When Ti3GeC2 [P63/mmc] is calculated with r²SCAN+DMFT at 600 K with a fixed double counting, the magnetic ions' share of the states at the poorer edge of the gap by DMFT, taken as 0 if there is no gap or a wide band sets it is 0.00 % and the electronic heat capacity coefficient by DMFT is 4.98 mJ/(mol K²). When it is measured, the Sommerfeld coefficient is 6.42 mJ/(mol K²) (MAX phase, low-temperature heat capacity).

When MAX-phase Ti2GeC is calculated with PBEsol+DMFT at 600 K with a fixed double counting, the magnetic ions' share of the states at the poorer edge of the gap by DMFT, taken as 0 if there is no gap or a wide band sets it is 0.00 % and the electronic heat capacity coefficient by DMFT is 5.28 mJ/(mol K²). In experiments on Ti2GeC (P63/mmc), the Sommerfeld coefficient is 4.8 mJ/(mol K²) (at low temperatures, from the heat capacity).

We ran PBEsol+DMFT at 600 K with a fixed double counting on Ti3C2N [P-3m1] (double counting: fixed, bands: pbesol, kelvin: 600) and found that its magnetic ions' share of the states at the poorer edge of the gap by DMFT, taken as 0 if there is no gap or a wide band sets it is 0.00 % and its electronic heat capacity coefficient by DMFT is 3.42 mJ/(mol K²).

When V5CoGa4 [P4/m] (double counting: fixed, bands: pbesol, kelvin: 600) is calculated with PBEsol+DMFT at 600 K with a fixed double counting, the magnetic ions' share of the states at the poorer edge of the gap by DMFT, taken as 0 if there is no gap or a wide band sets it is 0.00 % and the electronic heat capacity coefficient by DMFT is 35 mJ/(mol K²).

When DyCr2Si2C [P4/mmm] is calculated with r²SCAN+DMFT at 600 K with a fixed double counting (remark: 4f levels left out), the magnetic ions' share of the states at the poorer edge of the gap by DMFT, taken as 0 if there is no gap or a wide band sets it is 0.00 % and the electronic heat capacity coefficient by DMFT is 15.78 mJ/(mol K²).

When Ta2Mn3Fe [P6_3/mmc] (double counting: fixed, bands: pbesol, kelvin: 600) is calculated with PBEsol+DMFT at 600 K with a fixed double counting, the magnetic ions' share of the states at the poorer edge of the gap by DMFT, taken as 0 if there is no gap or a wide band sets it is 0.00 % and the electronic heat capacity coefficient by DMFT is 40.8 mJ/(mol K²).

When Li4HgNiO3 [P4/mmm] (double counting: following, bands: pbesol, kelvin: 600) is calculated with PBEsol+DMFT at 600 K, the magnetic ions' share of the states at the poorer edge of the gap by DMFT, taken as 0 if there is no gap or a wide band sets it is 0.00 % and the electronic heat capacity coefficient by DMFT is 1.8 mJ/(mol K²).

We ran PBEsol+DMFT at 600 K with a fixed double counting on Cu2TiTe3 [C2/m] and found that its magnetic ions' share of the states at the poorer edge of the gap by DMFT, taken as 0 if there is no gap or a wide band sets it is 0.00 % and its electronic heat capacity coefficient by DMFT is 1.698 mJ/(mol K²).

When Ti2Ta2NbC5 [C2/m] (double counting: fixed, bands: r2scan, kelvin: 600) is calculated with r²SCAN+DMFT at 600 K with a fixed double counting, the magnetic ions' share of the states at the poorer edge of the gap by DMFT, taken as 0 if there is no gap or a wide band sets it is 0.00 % and the electronic heat capacity coefficient by DMFT is 6.8 mJ/(mol K²).

When YNi4P2 [P42/mnm] is calculated with PBEsol+DMFT at 600 K with a fixed double counting, the magnetic ions' share of the states at the poorer edge of the gap by DMFT, taken as 0 if there is no gap or a wide band sets it is 0.00 % and the electronic heat capacity coefficient by DMFT is 13.65 mJ/(mol K²).

We ran r²SCAN+DMFT at 600 K with a fixed double counting on YNiAl [P-62m] and found that its magnetic ions' share of the states at the poorer edge of the gap by DMFT, taken as 0 if there is no gap or a wide band sets it is 0.00 % and its electronic heat capacity coefficient by DMFT is 5.91 mJ/(mol K²).

When TiGeSb [P4/nmm] is calculated with PBEsol+DMFT at 600 K with a fixed double counting, the magnetic ions' share of the states at the poorer edge of the gap by DMFT, taken as 0 if there is no gap or a wide band sets it is 0.00 % and the electronic heat capacity coefficient by DMFT is 3.48 mJ/(mol K²).

We ran PBEsol+DMFT at 600 K with a fixed double counting on HfTi2C3 [Immm] and found that its magnetic ions' share of the states at the poorer edge of the gap by DMFT, taken as 0 if there is no gap or a wide band sets it is 0.00 % and its electronic heat capacity coefficient by DMFT is 2.4 mJ/(mol K²).

We ran PBEsol+DMFT at 600 K with a fixed double counting on Ti9N [C2/m] (double counting: fixed, bands: pbesol, kelvin: 600) and found that its magnetic ions' share of the states at the poorer edge of the gap by DMFT, taken as 0 if there is no gap or a wide band sets it is 0.00 % and its electronic heat capacity coefficient by DMFT is 26 mJ/(mol K²).

We ran PBEsol+DMFT at 600 K with a fixed double counting on ZrTi3CrMn3Fe4 [Cm] and found that its magnetic ions' share of the states at the poorer edge of the gap by DMFT, taken as 0 if there is no gap or a wide band sets it is 0.00 % and its electronic heat capacity coefficient by DMFT is 130 mJ/(mol K²).

We ran PBEsol+DMFT at 600 K with a fixed double counting on Ta2C [Pbcn] and found that its magnetic ions' share of the states at the poorer edge of the gap by DMFT, taken as 0 if there is no gap or a wide band sets it is 0.00 % and its electronic heat capacity coefficient by DMFT is 2.28 mJ/(mol K²).

When Ni2Pd13 [P-1] is calculated with PBEsol+DMFT at 600 K with a fixed double counting, the magnetic ions' share of the states at the poorer edge of the gap by DMFT, taken as 0 if there is no gap or a wide band sets it is 0.00 % and the electronic heat capacity coefficient by DMFT is 118.0 mJ/(mol K²).

When CaYNi [Cmcm] is calculated with r²SCAN+DMFT at 600 K with a fixed double counting, the magnetic ions' share of the states at the poorer edge of the gap by DMFT, taken as 0 if there is no gap or a wide band sets it is 0.00 % and the electronic heat capacity coefficient by DMFT is 5.13 mJ/(mol K²).

When YThFe4B4 [P4/mmm] (double counting: fixed, bands: pbesol, kelvin: 600) is calculated with PBEsol+DMFT at 600 K with a fixed double counting, the magnetic ions' share of the states at the poorer edge of the gap by DMFT, taken as 0 if there is no gap or a wide band sets it is 0.00 % and the electronic heat capacity coefficient by DMFT is 61 mJ/(mol K²).

When Ti2TcIr [Fm-3m] (double counting: fixed, bands: r2scan, kelvin: 600) is calculated with r²SCAN+DMFT at 600 K with a fixed double counting, the magnetic ions' share of the states at the poorer edge of the gap by DMFT, taken as 0 if there is no gap or a wide band sets it is 0.00 % and the electronic heat capacity coefficient by DMFT is 2.0 mJ/(mol K²).

We ran PBEsol+DMFT at 600 K with a fixed double counting on Ti3C2H [P-3m1] and found that its magnetic ions' share of the states at the poorer edge of the gap by DMFT, taken as 0 if there is no gap or a wide band sets it is 0.00 % and its electronic heat capacity coefficient by DMFT is 14.16 mJ/(mol K²).

We ran r²SCAN+DMFT at 600 K with a fixed double counting on CoB [Cmcm] (double counting: fixed, bands: r2scan, kelvin: 600) and found that its magnetic ions' share of the states at the poorer edge of the gap by DMFT, taken as 0 if there is no gap or a wide band sets it is 0.00 % and its electronic heat capacity coefficient by DMFT is 1.8 mJ/(mol K²). In experiments on CoB (Pnma), the Sommerfeld coefficient is 0.66 mJ/(mol K²).

We ran PBEsol+DMFT at 600 K with a fixed double counting on Ti10Cr2Mn5C2 [I4/mmm] (double counting: fixed, bands: pbesol, kelvin: 600) and found that its magnetic ions' share of the states at the poorer edge of the gap by DMFT, taken as 0 if there is no gap or a wide band sets it is 0.00 % and its electronic heat capacity coefficient by DMFT is 103 mJ/(mol K²).

We ran PBEsol+DMFT at 600 K with a fixed double counting on ZrTi3Mn6Co2 [P3m1] (double counting: fixed, bands: pbesol, kelvin: 600) and found that its magnetic ions' share of the states at the poorer edge of the gap by DMFT, taken as 0 if there is no gap or a wide band sets it is 0.00 % and its electronic heat capacity coefficient by DMFT is 142 mJ/(mol K²).